DFT results

Na₂UPuTe₄ (space group P2/m, monoclinic); r2SCAN+rVV10; magnetisation 0.36 T; spin polarisation at Fermi level 100 %
Ba₅Zn₂(BO₃)₄F₂ (space group C2/c, monoclinic); r²SCAN; mean Bader basin volume (Ba) 23.8 Å³; mean Bader basin volume (Zn) 10.5 Å³; mean Bader basin volume (B) 1.6 Å³; mean Bader basin volume (O) 15.5 Å³; mean Bader basin volume (F) 14.7 Å³
KNa₃Cu₂As₂ (space group Pm, monoclinic); r²SCAN; distance to the next valence band 0.01 eV
Ga2Al2P3Sb (space group Cm); GFN1-xTB (tight binding); volume 22.9 Å³ per atom
LiCdGaF₆ (space group P3̄1c, trigonal); r²SCAN; mean electron mass 0.54 electron masses
Y₄AgSe₃ (space group Cmmm, orthorhombic); r²SCAN; energy of formation -1.57 eV per atom
Ba₂CaZn₆ (space group P6/mmm, hexagonal); r²SCAN; states at the Fermi level 0.68 per eV per atom
BaLaNiO₄ (space group I4mm, tetragonal); r2SCAN+U; states at the Fermi level 0.12 per eV per atom
Mn₂FeGa (space group P4/mmm, tetragonal); r²SCAN; net moment 0.00 μB per atom [experimental value: Mn2FeGa (tetragonal Heusler (D0_22-type), I4/mmm): saturation moment per atom = 0.1775 μB (5 K, magnetometry)]
YNi2Al9 (space group I41/amd); r²SCAN; elastic constant (C11) 151 GPa; elastic constant (C12) 93.5 GPa; elastic constant (C13) 81.5 GPa; elastic constant (C33) 151 GPa; elastic constant (C44) 39.7 GPa; elastic constant (C66) 67.6 GPa
CuNbF6 (space group Fm-3m); SCAN+rVV10 (remark: doubtful); hole mass (harmonic mean over directions) 2.548 m_e
CuZnF₆ (space group R3̄, rhombohedral); r²SCAN; plasma frequency 1.93 eV; rms Fermi velocity 2.59 ×10⁵ m/s; resistivity times mean free path 36.9 ×10⁻¹⁶ Ω m²; lowest plasma frequency 1.82 eV; highest plasma frequency 2.12 eV; resistivity times mean free path along best axis 32.1 ×10⁻¹⁶ Ω m²